First-principles data

Compound; Space group; Case; experiment; Functional; V/N [Å³ per atom]
cubic HfRuIrTl; F-43m, no. 216; -; -; WC; 16.9
Os4Si3; Pnma; -; -; DFT-PBEsol; 12.9
K2CdHgSb2; P-6m2; -; -; DFT (r2SCAN); 34.6
trigonal Pt2Al3; P-3m1, no. 164; -; -; r²SCANh; 15.8
TmMgGa; P-62m; -; volume = 21.75 Å³/atom (diffraction); r²SCAN+rVV10; 21.3
CsGaUO2(PO4)2; P-1; -; volume = 17.00 Å³/atom (193 K, diffraction); DFT (r2SCAN); 17.4
tetragonal PdIrGe; P4/nmm, no. 129; -; -; MS-PBEl; 15.4
trigonal ordered Mo0.5W0.5Al5; P312, no. 149; 1/1 SL; -; PET-OMat-S (machine-learned potential); 15.4
trigonal Mg2H2O3; P-3m1, no. 164; ε_[11-20] = -2%, uniaxial; -; HSE06+D3; 8.2
GeVO2; C2/m; -; -; r²SCAN+U; 12.1
SiPN3; P21; -; -; r²SCAN+rVV10; 11.1
half-Heusler ErAuSn; -; -; volume = 24.02 Å³/atom (diffraction); DFT (r2SCAN); 24.4